DFT results

SnGeSi4 [Cm, No. 8] | RPA@r2SCAN | energy of formation: 0.05 eV per atom
CaAu4Sb [F-43m, No. 216] | DFT (r2SCAN) | states at the Fermi level per eV per atom of its element (Ca 3d): 0.19 | states at the Fermi level per eV per atom of its element (Au 5d): 0.077 | states at the Fermi level per eV per atom of its element (Sb 5s): 0.092 | states at the Fermi level per eV per atom of its element (Sb 5p): 0.81
wurtzite-stannite CZGeS(120) | r2SCAN+rVV10 | surface energy: 0.50 J/m²
Na2PuCdSb2 [Pmc21], 121Sb Mössbauer spectrum | r2SCAN+rVV10 | mean isomer shift against InSb: 0.94 mm/s
Ba2Pt5Si [I4mm, No. 107] | DFT (r2SCAN) | mean interband ε2 from 800 to 2500 nm: 16
U3O8 [Ama2] | r2SCAN+U shifted to the HSE06 gap | refractive index at long wavelengths: 2.21 | electronic permittivity: 4.89 | refractive index at 589 nm: 2.30 | birefringence at long wavelengths: 0.080 | birefringence at 589 nm: 0.092 | Abbe number: 16
nickelous chloride, ultrathin sheet | DFT (LDA) | ionization potential: 6.23 eV
Cu2MnSnSe3S [Cm, No. 8] | DFT (r2SCAN) | calculated band gap: 0.26 eV
Rb2OsO2Cl4 [I4/mmm, No. 139], 189Os nuclear gamma resonance (NGR) spectrum | r2SCAN+rVV10 | isomer shift against a source of ¹⁸⁹Ir (Os): -0.49 mm/s
PaOs3 [Pm-3m, No. 221] | r2SCAN+rVV10 | volume: 16.5 Å³ per atom
AcInO2Se [P2_1/m, No. 11] | DFT (r2SCAN) | electron mass (at 15° from the normal to the bc plane): 0.27 m_e | electron mass (along b): 0.35 m_e | electron mass (at 15° from c): 0.46 m_e
Zr3IrAl3Si2 [P-62m] | DFT (r2SCAN) | energy of formation: -0.85 eV per atom
SrAgBi [P-6m2, No. 187] | PET-OMat-S (machine-learned potential) | lowest optical phonon at the zone centre (negative if imaginary): 27.64 cm⁻¹
C8H8Cl2CoN4S2 [C2/c, No. 15] | r2SCAN+rVV10 | magnetisation: 0.11 T
Cu2MgGeSe4 [I-42m, No. 121] | DFT (r2SCAN) | lowest optical phonon at the zone centre (negative if imaginary): 60.40 cm⁻¹ | mean lattice thermal conductivity at 300 K: 4.923 W/(m K) | lattice thermal conductivity across the c axis at 300 K: 5.130 W/(m K) | lattice thermal conductivity along the c axis at 300 K: 4.509 W/(m K) | mean lattice thermal conductivity at 300 K with a single isotope of each element: 4.979 W/(m K)
thallium jarosite (TlFe3(SO4)2(OH)6) | r2SCAN+U | volume: 10.6 Å³ per atom [lab value: TlFe3(SO4)2(OH)6 (R32): volume = 10.48 Å³/atom (183 K, diffraction)]